| Crystal | Symmetry | System | Method | Remark | Result | lab value |
|---|---|---|---|---|---|---|
| Rh3In | I4/mmm | Ni substituting for Rh (site 2 of 2), 3.7% Ni | DFT (PBEsol) | - | average DOS within approximately ±0.4 eV of the Fermi level 1.050 states/eV per atom | - |
| cubic Cs3Pa4O12 | Im-3m, cubic | - | DFT (r2SCAN) | - | formation energy per atom -3.2 eV/atom | - |
| monoclinic RbZn4(BO3)3 | P2/c, monoclinic | H_i | hybrid DFT (HSE06) | - | transition level ε(1+/1-) measured from the VBM 3.70 eV; transition level ε(1+/1-) measured down from the CBM 1.07 eV | - |
| Na2AgSb | Cmcm | - | DFT (r2SCAN) | - | average volume per atom 26 Å^3/atom | volume = 26.50 Å³/atom (diffraction) |
| BaSrIn2Sn2 | P63/mmc | - | DFT (r2SCAN) | - | Vzz at the Ba nucleus 2.48 ×10²¹ V/m²; η of the EFG at Ba 0.00; magnitude of the Ba quadrupole coupling constant 14.2 MHz; maximum barium nuclear quadrupole resonance (NQR) frequency 7.08 MHz; Vzz at the Sr nucleus 1.72 ×10²¹ V/m²; η of the EFG at Sr 0.00 | - |
| glassy TeO2 | - | Ag_i, mean over sites | hybrid DFT (HSE06) | this method failed its lab check; a learned potential made the glass | effective correlation energy U_eff at q = 0 -1.30 eV | - |
| orthorhombic VCr | Imma, orthorhombic | - | r2SCAN+SOC | - | orbital moment of V for a-axis magnetisation -0.012 Bohr magnetons; orbital moment of Cr for a-axis magnetisation -0.010 Bohr magnetons; μ_orb of V (spins ∥ c) -0.012 Bohr magnetons; μ_orb of Cr (spins ∥ c) -0.009 Bohr magnetons | - |
| triclinic C11H9BrCl2O2 | P-1, triclinic | - | r2SCAN+rVV10 | - | energy above the ground-state hull 238 meV atom⁻¹; crystal binding energy relative to isolated atoms 4.82 eV/atom; density ρ 1.88 g/cc | - |
| orthorhombic Eu(SeO3)Cl | Pnma, orthorhombic | - | hybrid DFT (HSE06) | - | high-frequency dielectric constant ε∞ 3.15; refr. index 1.78; Δn 0.117; sub-gap reflectivity R 0.078; electronic contribution to the polarizability 11.6 Å³ per formula unit | - |
| monoclinic Ba3AuAs | C2/m, monoclinic | - | r2SCAN+rVV10 | - | N_5d(EF) of Ba in states/(eV·Ba atom) 0.64; N_5d(EF) of Au in states/(eV·Au atom) 0.022; N_4s(EF) of As in states/(eV·As atom) 0.016; N_4p(EF) of As in states/(eV·As atom) 0.25 | - |
| monoclinic Na2Cr2PaS6 | C2/m, monoclinic | - | DFT (r2SCAN) | - | Cr atomic magnetic moment μ(Cr) 3.03 Bohr magnetons; Pa atomic magnetic moment μ(Pa) 0.45 Bohr magnetons | - |
| tetragonal barium sulphate (BaSO4) | I41/amd, tetragonal | - | r2SCAN shifted to the HSE06 gap | - | no(589 nm) 1.69; refractive index along the c axis at 589 nm 1.68 | BaSO4 (barite, Pnma): refractive index = 1.636, refractive index = 1.64 (at 589.3 nm) |